Computed values

Cd in the Mo matrix (T = 500 K) by DFT-r2SCAN => segregation free energy at grain boundaries (ΔF_seg) -1.080 eV, segregation energy at the most favorable site -1.272 eV, misfit volume ΔV 3.025 Å^3
orthorhombic PtSn₄ (space group Ccce, No. 68) by MS-B86bl => density of states N(E) averaged over approximately EF ± 0.2 eV 0.300 states/eV per atom
amorphous B57Si43 oxide by r2SCAN+rVV10 (remark: a learned potential made the glass) => constant-volume specific heat (harmonic approximation, 100 K) 0.306 J/g·K, constant-volume specific heat (harmonic approximation, 150 K) 0.455 J/g·K, constant-volume specific heat (harmonic approximation, 200 K) 0.587 J/g·K, constant-volume specific heat (harmonic approximation, 250 K) 0.704 J/g·K, constant-volume specific heat (harmonic approximation, 300 K) 0.805 J/g·K, constant-volume specific heat (harmonic approximation, 400 K) 0.970 J/g·K
monoclinic (C₄N₄S₄Cl₂)(PF₆) (space group C2/c, No. 15) by r2SCAN+rVV10 => principal component of the electric field gradient at the phosphorus site 0.76 ×10²¹ V/m², P-site field-gradient asymmetry parameter 0.01, principal component of the electric field gradient at the chlorine site 37.7 ×10²¹ V/m², Cl-site field-gradient asymmetry parameter 0.18, magnitude of CQ(Cl) 74.4 MHz, highest Cl NQR frequency 37.4 MHz
Ag2MgGeS4 (space group I-42m) by PET-MAD-S 1.6 (machine-learned potential) => V/N 19 Å³/atom
tetragonal VNi₂Ga (space group I4/mmm, No. 139) by DFT (LDA) => computed electronic band gap 0.0 eV
Ca2Cu4Ga3 (space group Cmce) by DFT-r2SCAN => first-neighbor distance r(Cu–Ga) 2.50 Å, first-neighbor distance r(Ca–Cu) 2.87 Å
cubic ZnCoFe₄O₈ (space group F-43m, No. 216) by r2SCAN+U => G 74 GPa, Young modulus 195 GPa [measured: Co0.5Zn0.5Fe2O4 (alloy, Fd-3m): Young's modulus 164 GPa (polycrystal, sintered, measured density 5.19 g/cm3)]
Ca2Rh5Ga2Si (space group P4/mbm) by DFT-r2SCAN => volume-specific absorption cross-section σ_abs/V of a small sphere in H₂O (400–700 nm) 18 μm²/μm³, volume-specific absorption cross-section σ_abs/V of a small sphere in H₂O (700–1350 nm) 6.4 μm²/μm³
MgO (space group P3m1), on the lattice of ZnO by DFT-HSE06 => computed Eg^dir 5.239 eV [measured: unstrained MgO (Fm-3m): band gap 7.83 eV]
non-crystalline 46Ga₂O₃-46.7ZnO-7.3SnO₂ (mol%) by r2SCAN+rVV10 (remark: a learned potential made the glass; this method failed its lab check; its conductivities tend to be low) => Allen–Feldman thermal conductivity κAF at T = 100 K 0.459 W/(m K), Allen–Feldman thermal conductivity κAF at T = 150 K 0.602 W/(m K), Allen–Feldman thermal conductivity κAF at T = 200 K 0.696 W/(m K), Allen–Feldman thermal conductivity κAF at T = 250 K 0.761 W/(m K), Allen–Feldman thermal conductivity κAF at T = 400 K 0.863 W/(m K), Allen–Feldman thermal conductivity κAF at T = 500 K 0.894 W/(m K)
orthorhombic GdMnO₃, T = 600 K by r2SCAN+U => phonon frequency below which 50% of the heat is carried for a grain size of 100 nm 74 cm⁻¹, phonon frequency below which 90% of the heat is carried for a grain size of 100 nm 427 cm⁻¹
monoclinic Mg₈Au₂Ga (space group C2/m, No. 12) by DFT-r2SCAN => hyperbolic bandwidth 0.00 eV, ⟨ε2^inter⟩ (800–2500 nm) 46
V5Fe4Ru (space group P4/mmm) by DFT-r2SCAN => site-resolved magnetic moment (Ru) 0.24 μ_B
rhombohedral RbMgZnBO₃Br₂ (space group R3, No. 146) by mBEEF => computed Eg^dir 5.029 eV
orthorhombic CaZnSn (space group Pnma, No. 62) by DFT-r2SCAN => DOS at the Fermi level 0.18 per eV per atom
monoclinic C₆HBr₂N₃O₆ (space group C2, No. 5), P = 1.5 GPa by HSE06+D3 => conduction-band effective mass 4.76 m_0
trigonal YMg₂Bi₂ (space group P-3m1, No. 164) by r2SCAN+rVV10 => principal component of the electric field gradient at the yttrium site -0.55 ×10²¹ V/m², Y-site field-gradient asymmetry parameter 0.00, principal component of the electric field gradient at the magnesium site -0.15 ×10²¹ V/m², Mg-site field-gradient asymmetry parameter 0.00, magnitude of CQ(Mg) 0.739 MHz, highest Mg NQR frequency 0.222 MHz
Sc5NiAu4 (space group P4/mmm) by DFT-r2SCAN => ε′(633 nm) -2.2, imaginary permittivity ε″ at 633 nm 6.0
monoclinic Gd₃Co₂Ge₄ (space group C2/m, No. 12) by DFT-r2SCAN => ρ × λ (worst axis) 55.1 ×10⁻¹⁶ Ω m²
orthorhombic La₃GaOS₅ (space group Pnma, No. 62) by DFT-r2SCAN => V/N 22 Å³/atom [measured: volume 21.67 Å³/atom (diffraction)]
monoclinic Y₄Fe₃B₆ (space group C2/m, No. 12) by DFT-r2SCAN => average second-order on-site IFC of Y atoms 153 N/m, average second-order on-site IFC of Fe atoms 147 N/m, average second-order on-site IFC of B atoms 249 N/m
Fr2Ga2Bi2O (space group C2/m) by DFT-HSE06 => computed electronic band gap 0.5 eV
Ga0.933P0.067N (space group P63mc), random alloy by DFT-r2SCAN (remark: The cell didn't keep the structure that is given, since its atoms moved up to 0.9 Å from their sites, so its values are those of a distorted form; The semilocal gap was 1.04 eV narrower at other k-points than at the end members' valleys, so the gap is too wide by about that) => V/N 11 Å³/atom
orthorhombic InGaN₂ (space group Pmc2₁, No. 26), electrons in the conduction band by r2SCAN+SOC => maximum power factor divided by relaxation time at 300 K 1.2 ×10¹⁰ W/(m K² s), maximum power factor divided by relaxation time at 600 K 3.4 ×10¹⁰ W/(m K² s), maximum power factor divided by relaxation time at 900 K 6.2 ×10¹⁰ W/(m K² s)
tetragonal ScSbO₄ (space group I4₁md, No. 109) by DFT-r2SCAN => principal component of the electric field gradient at the scandium site 5.18 ×10²¹ V/m², Sc-site field-gradient asymmetry parameter 0.50, magnitude of CQ(Sc) 27.5 MHz, highest Sc NQR frequency 5.74 MHz, principal component of the electric field gradient at the antimony site 11.0 ×10²¹ V/m², Sb-site field-gradient asymmetry parameter 0.23
BaCaCu2Si2 (space group P-3m1), Bi substituting for Si, 1 in 8 by DFT-HSE06 (remark: doubtful) => density of states N(E) averaged over approximately EF ± 0.4 eV 0.349 states/eV per atom
Na3LiAg4F8 (space group C2/m) by DFT-r2SCAN => silver 4d occupation number per atom 9.9, silver 4d band centre (filled states only, valence band top at zero) -1.18 eV, fluorine 2p occupation number per atom 5.8, fluorine 2p band centre (filled states only, valence band top at zero) -3.20 eV
NbNiSi2 (space group P4/nmm) by DFT-r2SCAN => magnitude of CQ(Ni) 7.12 MHz, highest Ni NQR frequency 3.56 MHz
hexagonal LiTcO₄·3H₂O (space group P6₃mc, No. 186), p-type carriers by r2SCAN+SOC (remark: The holes are so heavy that they may hop rather than move in bands, which the calculation assumes) => Seebeck coefficient α for a doping density of 1e+18/cm³ at 900 K 887 μV/K, Seebeck coefficient α for a doping density of 1e+19/cm³ at 900 K 689 μV/K, Seebeck coefficient α for a doping density of 1e+20/cm³ at 900 K 491 μV/K, Seebeck coefficient α for a doping density of 1e+21/cm³ at 900 K 292 μV/K
cubic Mn₄C (space group Pm-3m, No. 221) by DFT-r2SCAN => V/N 13 Å³/atom
rhombohedral LaPt₄ZnAl₂ (space group R-3m, No. 166) by DFT-r2SCAN => unscreened free-electron (Drude) plasma energy 4.99 eV, unscreened plasma energy (minimum over polarisation directions) 3.39 eV, energy of the lowest-lying plasmon 15.19 eV, Q_LSP (−ε′/ε″) at 633 nm 0.56, absorptance averaged over the solar spectrum in the opaque limit 35 %, T_vis of a 10 nm film 26 %